Simulation summary

2H-tin disulfide (P3̄m1, #164), S-on-Sn antisite defect (S_{Sn}) by DD-RSH-CAM (remark: further charges may be stable) -> zero-phonon energy for electron capture at a centre of charge +1 2.26 eV, E_rel (e⁻ capture at q = +1) 0.38 eV, average vibrational quantum for electron capture by a centre of charge +1 36 meV, lower limit of the Huang-Rhys parameter for electron capture at q = +1 10.7, classical nonradiative multiphonon (NMP) barrier for electron capture in charge state +1 2.31 eV, PL band maximum ħω_max for radiative capture of a CBM electron in charge state +1 1.88 eV
lithium magnesium indium telluride LiMg₂InTe₄ (I4̄2m, #121), start: r²SCAN by G0W0@r²SCAN -> minimum over k of Ec(k) − Ev(k) in r2SCAN-based G0W0 3.27 eV, offset of the smallest direct gap above the band gap in G0W0 starting from r2SCAN 0.00 eV
HfZrCu₂ intermetallic (P4mm, #99) by PET-OMAD-S (machine-learned potential) -> bulk modulus 120 GPa
BePb₂SSe₂ (P3̄m1, #164) by PET-OMAD-S (machine-learned potential) -> elastic stiffness constant C11 55.04 GPa, elastic stiffness constant C12 75.71 GPa, elastic stiffness constant C13 48.23 GPa, elastic stiffness constant C33 119.2 GPa, elastic stiffness constant C44 30.87 GPa
KLi2LaI6 (R3) by r²SCAN+rVV10 -> centroid of the occupied I 5p PDOS (E_VBM = 0) -1.09 eV
amorphous MgAl2O4, O vacancy, mean over sites by r²SCAN (remark: the same calculation in HSE06 failed its lab check; a learned potential made the glass) -> (1+/2+) CTL above the VBM 3.00 eV, (0/1+) CTL above the VBM 2.55 eV, (1-/0) CTL above the VBM 4.54 eV, (2-/1-) CTL above the VBM 4.28 eV, (0/2+) CTL above the VBM 2.78 eV, (2-/0) CTL above the VBM 4.41 eV
magnesium platinum phosphide MgPt₅P (P4/mmm, #123) by r²SCAN -> percent change in lattice parameter a per 1% change in volume 0.32, percent c-axis strain at 1% volumetric strain 0.37
C₁₀H₈O₆Zn (C2/c, #15) by r²SCAN+rVV10 -> elastic constant C11 42.1 GPa, elastic constant C12 18.6 GPa, elastic constant C13 7.8 GPa, elastic constant C22 20.3 GPa, elastic constant C23 9.8 GPa, elastic constant C33 14.8 GPa
ReNi₂ intermetallic (Immm, #71), (110) surface, spin polarisation off by r²SCAN -> surface energy per unit area 2.5 J m⁻²
calcium niobium nitride Ca₂NbN₃ (C2/c, #15), (201̄) surface, top layer N, then Ca₂NbN, from the bulk band edges by r²SCAN -> E_vac − E_VBM 3.5 eV
Sr₂PdZnGa₂ intermetallic (Ibam, #72) by r²SCAN -> elastic constant C44 23.2 GPa, elastic constant C55 36.2 GPa, elastic constant C66 25.4 GPa
Y₆Ge₃TeS₂ (C2/m, #12) by r²SCAN+rVV10 -> DOS at EF 0.15 per eV per atom
MgMnRu₂ intermetallic (P4/mmm, #123) by r²SCAN -> DOS at EF 0.50 per eV per atom
ZnNbO₃F (C2/m, #12) by r²SCAN -> 3d-projected electron count per Zn site in the occupied bands 9.9, centroid of the occupied Zn 3d PDOS (E_VBM = 0) -3.86 eV, 4d-projected electron count per Nb site in the occupied bands 2.5, centroid of the occupied Nb 4d PDOS (E_VBM = 0) -3.42 eV, 2p-projected electron count per O site in the occupied bands 4.9, centroid of the occupied O 2p PDOS (E_VBM = 0) -2.28 eV
AlₓGa₁₋ₓN (x = 0.75)/AlₓGa₁₋ₓN (x = 0.1875) heterostructure (substrate: GaN(0001)) by HSE06 + spin-orbit coupling (remark: this method failed a lab check: barrier for holes) -> VBO (Al₀.₇₅Ga₀.₂₅N − Al₀.₁₈₇₅Ga₀.₈₁₂₅N) -0.279 eV
D022 vanadium trialuminide by PBEsol -> ΔEf -0.3 eV/atom [lab value: formation enthalpy = -111 kJ/mol (at 298 K, by calorimetry)]
palladium selenide Pd₂Se (Pnma, #62) by r²SCAN+rVV10 -> volume 16 Å³/atom
α-sodium amide by r²SCAN -> DOS effective mass md* of the conduction band 0.47 m_0, CB effective density of states at 300 K 8e+18 cm⁻³, energy of the next conduction band above the lowest one 3.15 eV, effective mass of a hole (m*h) 2.5 m_0, hole DOS mass mdh 5.6 m_0, Nv at 300 K 3.3e+20 cm⁻³
MgSnF₆ (magnesium hexafluorostannate) (R3̄, #148) by r²SCAN -> high-frequency dielectric constant 2.02, ε_ionic 2.78, index of refraction (n) 1.42, linear birefringence 0.003, normal-incidence reflectance below the band gap 0.030, electronic part of the polarisability (αel) 6.50 Å³ per formula unit
Bi₄Sc₂In₆Ga₄O₂₁ (Cm, #8) by r²SCAN -> net magnetic moment μ 0.0 μB/atom
potassium sodium plutonium iodide KNa₂PuI₆ (R3, #146) by r²SCAN+U -> on-site magnetic moment m_Pu 4.93 μB
tavorite iron fluorosulfate (C2/c, #15) by r²SCAN+U -> phonon free energy Fph(50 K) 88 meV/atom, phonon free energy Fph(100 K) 86 meV/atom, phonon free energy Fph(200 K) 78 meV/atom, phonon free energy Fph(298 K) 63 meV/atom, phonon free energy Fph(600 K) -14 meV/atom, phonon free energy Fph(1000 K) -168 meV/atom
PaHBr₂ (P6₃/mmc, #194) by r²SCAN+rVV10 -> Fermi-level DOS projected onto Pa 6d orbitals (per eV per Pa atom) 0.060, Fermi-level DOS projected onto Pa 5f orbitals (per eV per Pa atom) 0.12, Fermi-level DOS projected onto H 1s orbitals (per eV per H atom) 0.00, Fermi-level DOS projected onto Br 4p orbitals (per eV per Br atom) 0.002
CsAgB₂Br₈ (P3̄, #147) by r²SCAN+rVV10 -> average QTAIM atomic volume of Cs 36.2 Å³, average QTAIM atomic volume of Ag 20.6 Å³, average QTAIM atomic volume of B 4.6 Å³, average QTAIM atomic volume of Br 33.6 Å³